DFT results

* orthorhombic-I hafnium oxide, T/K = 600: r2SCAN lattice thermal conductivity (κl) along [100] 7.4 W/m-K, κph ∥ b 6.3 W/m-K, lattice part of the thermal conductivity along c 7.1 W/m-K
* strontium thorium hydride (Sr2ThH8) [Immm], T/K = 300: r2SCAN lattice thermal conductivity 9.4 W/m-K, monoisotopic lattice thermal conductivity 9.5 W/m-K, lattice thermal conductivity of a polycrystal with 100 nm grains 6.4 W/m-K, lattice contribution to the thermal diffusivity 5.7 mm²/s, volumetric specific heat at constant volume 1.66 MJ/(m³ K), heat-capacity-weighted anharmonic phonon linewidth as a percentage of frequency 3.0
* CaTiTeO6 [P312], T/K = 300: r2SCAN lattice thermal conductivity (κl) along [100] 8.4 W/m-K, κph ∥ b 8.4 W/m-K, lattice part of the thermal conductivity along c 4.5 W/m-K
* MgMnGa4Se8 [C2], at 300 K: r²SCAN+rVV10 lattice thermal conductivity 5.9 W/m-K, monoisotopic lattice thermal conductivity 6.1 W/m-K, lattice thermal conductivity of a polycrystal with 100 nm grains 3.1 W/m-K, lattice contribution to the thermal diffusivity 3.8 mm²/s, volumetric specific heat at constant volume 1.56 MJ/(m³ K), heat-capacity-weighted anharmonic phonon linewidth as a percentage of frequency 0.82
* Ba3MnNb2O9 [P-3m1], at 600 K: r²SCAN+U lattice thermal conductivity 2.1 W/m-K, monoisotopic lattice thermal conductivity 2.1 W/m-K, lattice thermal conductivity of a polycrystal with 100 nm grains 1.9 W/m-K, lattice contribution to the thermal diffusivity 0.77 mm²/s, volumetric specific heat at constant volume 2.79 MJ/(m³ K), heat-capacity-weighted anharmonic phonon linewidth as a percentage of frequency 6.8
* lanthanum manganese oxide (La2MnO6) [C2/c], T/K = 300: r²SCAN+U lattice thermal conductivity (κl) along [100] 2.3 W/m-K, κph ∥ b 3.3 W/m-K, lattice part of the thermal conductivity along c 3.6 W/m-K
* SrAl2GeO6 [C2/c], T/K = 300: r2SCAN lattice thermal conductivity 2.9 W/m-K, monoisotopic lattice thermal conductivity 2.9 W/m-K, lattice thermal conductivity of a polycrystal with 100 nm grains 2.4 W/m-K, lattice contribution to the thermal diffusivity 1.4 mm²/s, volumetric specific heat at constant volume 2.09 MJ/(m³ K), heat-capacity-weighted anharmonic phonon linewidth as a percentage of frequency 3.0
* podlesnoite (BaCa2(CO3)2F2), T/K = 600: r2SCAN lattice thermal conductivity (κl) along [100] 1.3 W/m-K, κph ∥ b 1.1 W/m-K, lattice part of the thermal conductivity along c 1.4 W/m-K
* Au2Ga2Se3S [C2], at 300 K: r2SCAN lattice thermal conductivity (κl) along [100] 0.94 W/m-K, κph ∥ b 0.94 W/m-K, lattice part of the thermal conductivity along c 0.58 W/m-K
* Ca2Sn3O8 [P63mc], at 600 K: r2SCAN lattice thermal conductivity (κl) along [100] 3.8 W/m-K, κph ∥ b 3.8 W/m-K, lattice part of the thermal conductivity along c 2.0 W/m-K
* CaNb2O4 [Pbcm], at 600 K: r2SCAN lattice thermal conductivity (κl) along [100] 16 W/m-K, κph ∥ b 5.1 W/m-K, lattice part of the thermal conductivity along c 15 W/m-K
* silver aluminum sulfide (AgAl5S8) [F-43m], T/K = 300: r2SCAN lattice thermal conductivity 3.1 W/m-K, monoisotopic lattice thermal conductivity 3.1 W/m-K, lattice thermal conductivity of a polycrystal with 100 nm grains 2.3 W/m-K, lattice contribution to the thermal diffusivity 1.6 mm²/s, volumetric specific heat at constant volume 1.93 MJ/(m³ K), heat-capacity-weighted anharmonic phonon linewidth as a percentage of frequency 2.2
* indium monosulfide (InS) [R-3m], T/K = 600: r²SCAN+rVV10 lattice thermal conductivity 4.4 W/m-K, monoisotopic lattice thermal conductivity 4.4 W/m-K, lattice thermal conductivity of a polycrystal with 100 nm grains 3.1 W/m-K, lattice contribution to the thermal diffusivity 2.8 mm²/s, volumetric specific heat at constant volume 1.53 MJ/(m³ K), heat-capacity-weighted anharmonic phonon linewidth as a percentage of frequency 1.9
* indium aluminum antimonide (In2AlSb3) [I-4m2], T/K = 300: r²SCAN+rVV10 lattice thermal conductivity 12 W/m-K, monoisotopic lattice thermal conductivity 12 W/m-K, lattice thermal conductivity of a polycrystal with 100 nm grains 4.4 W/m-K, lattice contribution to the thermal diffusivity 9.6 mm²/s, volumetric specific heat at constant volume 1.20 MJ/(m³ K), heat-capacity-weighted anharmonic phonon linewidth as a percentage of frequency 0.77
* SbO(AsO4) [P2_12_12_1], T/K = 600: r2SCAN lattice thermal conductivity 2.8 W/m-K, monoisotopic lattice thermal conductivity 2.9 W/m-K, lattice thermal conductivity of a polycrystal with 100 nm grains 2.2 W/m-K, lattice contribution to the thermal diffusivity 1.1 mm²/s, volumetric specific heat at constant volume 2.60 MJ/(m³ K), heat-capacity-weighted anharmonic phonon linewidth as a percentage of frequency 3.0
* Ca4As2Se [Fd-3m], T/K = 600: r²SCAN+rVV10 lattice thermal conductivity 2.1 W/m-K, monoisotopic lattice thermal conductivity 2.1 W/m-K, lattice thermal conductivity of a polycrystal with 100 nm grains 1.6 W/m-K, lattice contribution to the thermal diffusivity 1.7 mm²/s, volumetric specific heat at constant volume 1.26 MJ/(m³ K), heat-capacity-weighted anharmonic phonon linewidth as a percentage of frequency 2.5
* strontium gallium oxide (SrGa4O7) [C2/c], T/K = 300: r2SCAN lattice thermal conductivity (κl) along [100] 4.4 W/m-K, κph ∥ b 3.8 W/m-K, lattice part of the thermal conductivity along c 6.3 W/m-K
* Mg2TaN3 [Cmc21], at 300 K: r2SCAN lattice thermal conductivity (κl) along [100] 31 W/m-K, κph ∥ b 32 W/m-K, lattice part of the thermal conductivity along c 38 W/m-K
* Mg3PdO2(BO3)2 [C2/m], at 600 K: r2SCAN lattice thermal conductivity 11 W/m-K, monoisotopic lattice thermal conductivity 11 W/m-K, lattice thermal conductivity of a polycrystal with 100 nm grains 8.5 W/m-K, lattice contribution to the thermal diffusivity 3.0 mm²/s, volumetric specific heat at constant volume 3.70 MJ/(m³ K), heat-capacity-weighted anharmonic phonon linewidth as a percentage of frequency 2.0
* GaZrSbO6 [P4_2nm], T/K = 600: r2SCAN lattice thermal conductivity (κl) along [100] 5.2 W/m-K, κph ∥ b 5.2 W/m-K, lattice part of the thermal conductivity along c 5.6 W/m-K
* sodium plumbite (Na2PbO2) [Pbcn], T/K = 300: r2SCAN lattice thermal conductivity 1.0 W/m-K, monoisotopic lattice thermal conductivity 1.1 W/m-K, lattice thermal conductivity of a polycrystal with 100 nm grains 0.89 W/m-K, lattice contribution to the thermal diffusivity 0.50 mm²/s, volumetric specific heat at constant volume 2.11 MJ/(m³ K), heat-capacity-weighted anharmonic phonon linewidth as a percentage of frequency 5.6
* raspite (lead tungstate) [P2_1/c], T/K = 300: r2SCAN lattice thermal conductivity 1.3 W/m-K, monoisotopic lattice thermal conductivity 1.3 W/m-K, lattice thermal conductivity of a polycrystal with 100 nm grains 1.1 W/m-K, lattice contribution to the thermal diffusivity 0.60 mm²/s, volumetric specific heat at constant volume 2.12 MJ/(m³ K), heat-capacity-weighted anharmonic phonon linewidth as a percentage of frequency 3.5
* vaterite-type erbium orthoborate [C2/c], T/K = 600: r2SCAN lattice thermal conductivity 3.1 W/m-K, monoisotopic lattice thermal conductivity 3.1 W/m-K, lattice thermal conductivity of a polycrystal with 100 nm grains 2.3 W/m-K, lattice contribution to the thermal diffusivity 0.92 mm²/s, volumetric specific heat at constant volume 3.36 MJ/(m³ K), heat-capacity-weighted anharmonic phonon linewidth as a percentage of frequency 4.4
* pseudobrookite Sc2TiO5, T/K = 600: r2SCAN lattice thermal conductivity (κl) along [100] 4.8 W/m-K, κph ∥ b 4.2 W/m-K, lattice part of the thermal conductivity along c 4.7 W/m-K
* potassium cadmium antimonide (KCdSb) [P4/nmm], T/K = 300: r²SCAN+rVV10 lattice thermal conductivity (κl) along [100] 2.1 W/m-K, κph ∥ b 2.1 W/m-K, lattice part of the thermal conductivity along c 1.1 W/m-K; vs experiment: thermal conductivity 0.82 W/(m K) (polycrystal, 300 K, less the electrons' part)
* Pb2As2O5 [P21/c], at 300 K: r2SCAN lattice thermal conductivity 1.0 W/m-K, monoisotopic lattice thermal conductivity 1.0 W/m-K, lattice thermal conductivity of a polycrystal with 100 nm grains 0.80 W/m-K, lattice contribution to the thermal diffusivity 0.53 mm²/s, volumetric specific heat at constant volume 1.92 MJ/(m³ K), heat-capacity-weighted anharmonic phonon linewidth as a percentage of frequency 4.1
* Ca3AsBr3 [Pm-3m], T/K = 300: r²SCAN+rVV10 lattice thermal conductivity 2.4 W/m-K, monoisotopic lattice thermal conductivity 2.4 W/m-K, lattice thermal conductivity of a polycrystal with 100 nm grains 2.1 W/m-K, lattice contribution to the thermal diffusivity 1.8 mm²/s, volumetric specific heat at constant volume 1.36 MJ/(m³ K), heat-capacity-weighted anharmonic phonon linewidth as a percentage of frequency 3.8
* bismuth iron oxide (BiFeO4) [I4_1md], T/K = 600: r²SCAN+U lattice thermal conductivity 5.2 W/m-K, monoisotopic lattice thermal conductivity 5.2 W/m-K, lattice thermal conductivity of a polycrystal with 100 nm grains 3.9 W/m-K, lattice contribution to the thermal diffusivity 1.6 mm²/s, volumetric specific heat at constant volume 3.19 MJ/(m³ K), heat-capacity-weighted anharmonic phonon linewidth as a percentage of frequency 4.1
* ZnNiGeO4 [P4_122], T/K = 300: r²SCAN+U lattice thermal conductivity (κl) along [100] 21 W/m-K, κph ∥ b 21 W/m-K, lattice part of the thermal conductivity along c 22 W/m-K
* calcium magnesium ruthenium oxide (Ca2MgRuO6) [P2_1/c], T/K = 300: r2SCAN lattice thermal conductivity 5.2 W/m-K, monoisotopic lattice thermal conductivity 5.3 W/m-K, lattice thermal conductivity of a polycrystal with 100 nm grains 3.8 W/m-K, lattice contribution to the thermal diffusivity 1.8 mm²/s, volumetric specific heat at constant volume 2.86 MJ/(m³ K), heat-capacity-weighted anharmonic phonon linewidth as a percentage of frequency 2.0
* huntite-type lanthanum scandium borate, T/K = 600: r2SCAN lattice thermal conductivity 1.9 W/m-K, monoisotopic lattice thermal conductivity 1.9 W/m-K, lattice thermal conductivity of a polycrystal with 100 nm grains 1.8 W/m-K, lattice contribution to the thermal diffusivity 0.59 mm²/s, volumetric specific heat at constant volume 3.16 MJ/(m³ K), heat-capacity-weighted anharmonic phonon linewidth as a percentage of frequency 6.6
* ordered ZnSn0.5Ge0.5As2 [I-4], T/K = 600: r2SCAN lattice thermal conductivity 7.2 W/m-K, monoisotopic lattice thermal conductivity 7.2 W/m-K, lattice thermal conductivity of a polycrystal with 100 nm grains 3.8 W/m-K, lattice contribution to the thermal diffusivity 4.2 mm²/s, volumetric specific heat at constant volume 1.71 MJ/(m³ K), heat-capacity-weighted anharmonic phonon linewidth as a percentage of frequency 2.0